DFT results

| Formula | Symmetry | System | experiment | Theory | Remark | Result |
|---|---|---|---|---|---|---|
| orthorhombic Mg3Ir4Sn | Pmmm | - | - | r²SCAN | - | states at the Fermi level per eV per atom of its element (Ir 5d) 0.34; states at the Fermi level per eV per atom of its element (Sn 5s) 0.023; states at the Fermi level per eV per atom of its element (Sn 5p) 0.15 |
| tetragonal CoPtNi2Al2 | P4mm | - | - | PBEsol | - | magnetic moment 0.24 μB per atom |
| tetragonal SnMoO4 | I41md | - | SnMoO4 (P213): highest zone-centre phonon 911 cm⁻¹ (nanostructure, Raman) | r²SCAN | without LO-TO splitting | highest zone-center phonon 734 cm⁻¹ |
| Fm-3m Mg2Sn(110) on P21/m HfSe3(001) | - | - | - | r2SCAN+rVV10 with HSE06 band edges | - | valence offset (film less substrate) 0.60 eV; conduction offset (film less substrate) -0.19 eV |
| orthorhombic Y6Ir5Cu | Immm | - | - | r²SCAN | - | bulk modulus 127 GPa |
| tetragonal GaCrTeO6 | P42nm | - | - | r2SCAN+U | - | energy above hull 0.0 meV/atom; density 6.12 g/cm³; formation energy with spin-orbit coupling -1.832 eV/atom |
| TiPd2Cu2 | C2/m | - | - | r²SCAN | - | volume 13.7 Å³ per atom |
| cubic In7AlP8 | F-43m | P-on-Al antisite (PAl) | - | r2SCAN+rVV10 with HSE06 band edges | - | zero phonon line (hole capture at charge 0) 0.95 eV; relaxation energy (hole capture at charge 0) 0.21 eV; mean phonon energy (hole capture at charge 0) 29 meV; lower bound on the Huang Rhys factor (hole capture at charge 0) 7.2; classical barrier to nonradiative capture (hole capture at charge 0) 0.67 eV; emission peak if radiative (hole capture at charge 0) 0.75 eV |